{"formula": "Li2O", "sg": "Pnma, No. 62", "case": "under 8 GPa", "measured": "Li2O (Fm-3m) at ambient pressure: volume 8.19 Å³/atom (diffraction)", "xc": "DFT-r2SCAN", "volume per atom [Å³ per atom]": 7.0}
{"formula": "C16H14N4OS", "sg": "P-1", "xc": "r²SCAN+rVV10", "distance to the convex hull [meV per atom]": 264, "atomization energy per atom [eV atom⁻¹]": 5.04, "ρ [g/cm^3]": 1.46}
{"formula": "SrGeO3", "sg": "C2/c, No. 15", "xc": "DFT-r2SCAN", "stiffness coefficient c11 [GPa]": 146, "stiffness coefficient c12 [GPa]": 67.4, "stiffness coefficient c13 [GPa]": 53.9, "stiffness coefficient c22 [GPa]": 110, "stiffness coefficient c23 [GPa]": 59.9, "stiffness coefficient c33 [GPa]": 157}
{"formula": "FeCrO3", "sg": "R-3", "case": "at 600 K", "xc": "r²SCAN+U", "phononic part of the thermal conductivity for heat flow along the crystallographic a axis [W/m·K]": 7.5, "phonon thermal conductivity along b [W/m·K]": 7.5, "lattice thermal conductivity along the c axis [W/m·K]": 7.2}
{"formula": "NdMgPO", "sg": "R-3m, No. 166", "case": "+1.6% (11-20) biaxial strain", "xc": "PET-OMat-S (machine-learned potential)", "ΔE vs. the undeformed cell [meV per atom]": 4.275, "avg. in-plane stress (+ = tension) [GPa]": 2.191}
{"formula": "BaCa2Mg2In2", "sg": "R-3m, No. 166", "xc": "DFT-r2SCAN", "stiffness coefficient c11 [GPa]": 69.5, "stiffness coefficient c12 [GPa]": 15.6, "stiffness coefficient c13 [GPa]": 12.0, "stiffness coefficient c33 [GPa]": 43.2, "stiffness coefficient c44 [GPa]": 18.9, "stiffness coefficient c14 [GPa]": -1.2}
{"formula": "SrZnSb2", "sg": "Pnma, No. 62", "xc": "r²SCAN+rVV10", "modulus of the zinc nuclear quadrupole coupling e²Qq/h [MHz]": 3.87, "frequency of the uppermost Zn NQR line [MHz]": 1.13}
{"formula": "Li3PS4", "sg": "I-42m, No. 121", "xc": "DFT-PBEsol", "calculated minimum direct band gap [eV]": 2.789}
{"formula": "TaPd2Pt", "sg": "I4/mmm, No. 139", "xc": "DFT-r2SCAN", "first-neighbor distance r(Pd–Pd) [Å]": 2.75, "shortest Ta–Pt bond length [Å]": 2.75}
{"formula": "Rb2GeBr4", "sg": "I4/mmm, No. 139", "xc": "r²SCAN+rVV10", "electron effective mass m_n* (density of states) [m_e]": 0.89, "effective density of states for electrons at room temperature [per cm³]": 2.1e+19, "energy distance from the lowest conduction band to the next [eV]": 0.00, "hole mass [m_e]": 0.15, "m_dh* [m_e]": 0.59, "effective valence band density of states (300 K) [per cm³]": 1.1e+19}
{"formula": "Hf3ZrO8", "sg": "P-1", "case": "Hf on Zr's site, in the growth that favours it most", "xc": "r²SCAN with HSE06 band edges", "remark": "further charges may be stable; Its formation energy is below zero at every Fermi level, so either the crystal takes up this defect in bulk, or a competing phase that would limit it isn't listed", "formation energy (charge 0, Fermi level at VBM) [eV]": -0.19}
{"formula": "DyAl", "sg": "Pbcm", "xc": "DFT-r2SCAN", "temperature coefficient of resistance (TCR) at room temperature [% per K]": 0.36, "specific electrical resistance at 77 K [μΩ-cm]": 13, "lowest 8 nm nanowire resistivity among the three axes at room temperature [μΩ-cm]": 60, "current-weighted MFP at room temperature [nm]": 4.4, "Drude lifetime τ_D at room temperature [fs]": 13, "electronic thermal conductivity from the Wiedemann–Franz law at room temperature [W/m·K]": 10}
{"formula": "BaNi2Cl6", "sg": "P-31m, No. 162", "xc": "r²SCAN+U", "volume per atom [Å³ per atom]": 25.8}
{"formula": "Sr3Mg2Cu2Sb4", "sg": "P-3m1, No. 164", "xc": "HSE06 + SOC", "σ_aa/τ at zero doping and T = 300 K [×10¹⁸ per Ω m s]": 2.8e-05, "σ_aa/τ at zero doping and T = 600 K [×10¹⁸ per Ω m s]": 0.026, "σ_aa/τ at zero doping and T = 900 K [×10¹⁸ per Ω m s]": 0.31, "c-axis electrical conductivity per relaxation time σ/τ of the undoped material at room temperature [×10¹⁸ per Ω m s]": 2.5e-06, "c-axis electrical conductivity per relaxation time σ/τ of the undoped material at 600 K [×10¹⁸ per Ω m s]": 0.0018, "c-axis electrical conductivity per relaxation time σ/τ of the undoped material at 900 K [×10¹⁸ per Ω m s]": 0.020}
{"formula": "Nb4W2Si3Ge", "sg": "Imma", "xc": "HISS", "remark": "doubtful: it includes the strain energy of another functional's geometry", "configurational energy (Amm2 ordering taken as zero) [meV per atom]": 2.621}
{"formula": "Fe9Rh7", "sg": "Pm-3m, No. 221", "xc": "DFT-r2SCAN", "free-carrier plasma frequency [eV]": 5.07, "rms band velocity at the Fermi level [×10⁵ m/s]": 4.53, "resistivity–mean free path product (ρλ) [×10⁻¹⁶ Ω m²]": 12.5, "transport spin polarisation [%]": 59}